Computed values

crystal; space group; system; functional; average volume per atom [Å^3/atom]; lab value
Ga₆Y; Pm3̄m; -; TPSS; 28.9; Ga6Y (P4/nbm): volume 19.07 Å³/atom (diffraction)
LaPb₂Sn; P4/mmm; -; PBEsol; 28.3; -
rock-salt BaS; Fm-3m; at 1.5 GPa; PBEsol; 30.8; BaS (Fm-3m) at ambient pressure: volume 32.58 Å³/atom (diffraction)
PdZnZr₄; Cmmm; -; r2SCAN; 20.3; -
CuLa; Cmcm; -; r2SCAN; 24.8; -
Cl₈Fe₃Na₂; R3m; -; PBE; 22.8; -
Sb₂Ti; I4/mcm; -; r2SCAN; 21.7; volume 21.42 Å³/atom (293 K, diffraction)
Al; -; P = 15 GPa; MACE-MPA-0 (machine-learned potential); 14.5; Al (Fm-3m) at ambient pressure: volume 16.41 Å³/atom (diffraction)
Ni₃S₂Ti₂; R3̄m; -; r2SCAN; 13.4; -
Br₂CsI; Pnma; -; r2SCAN+rVV10; 39.5; -
AgAlMg₂S₄; Pmn2₁; -; r2SCAN+rVV10; 21.8; -
Li₂N₂Si; I4/mmm; -; optB86b-vdW; 13.8; -
CaSe₄Y₂; I4̄2d; -; r2SCAN+rVV10; 23.7; -
α-B; -; P = 2.5 GPa; PBE+D3; 7.1; B (R-3m) at ambient pressure: volume 7.32 Å³/atom (diffraction)
GeTiY; P4/nmm; -; PBEsol; 20.4; volume 20.85 Å³/atom (diffraction)
KBiF6; R-3; -; r2SCAN; 15.5; KBiF6 (P-4c2): volume 17.33 Å³/atom (diffraction)
LiORb; P4/nmm; -; LDA; 14.2; LiORb (Pnma): volume 17.11 Å³/atom (diffraction)
Dy2S3; Pnma; -; r2SCAN; 21.4; volume 21.38 Å³/atom (diffraction)
LaORhSb; P4/nmm; -; r2SCAN; 20.2; -
B2 NiAl; Pm-3m; -; PBEsol; 11.7; volume 11.96 Å³/atom (diffraction)
beta-W-type InNb₃; -; -; PET-OMat-S (machine-learned potential); 19.0; volume 18.64 Å³/atom (diffraction)
Cs2Ba2Sr2W2O11; P1; -; PBEsol; 16.9; -
EuO₂Ra; R3̄m; -; r2SCAN; 19.3; -
CGe; R3̄m; under biaxial strain of +2.4% in the (0001) plane; GFN1-xTB (tight binding); 13.4; -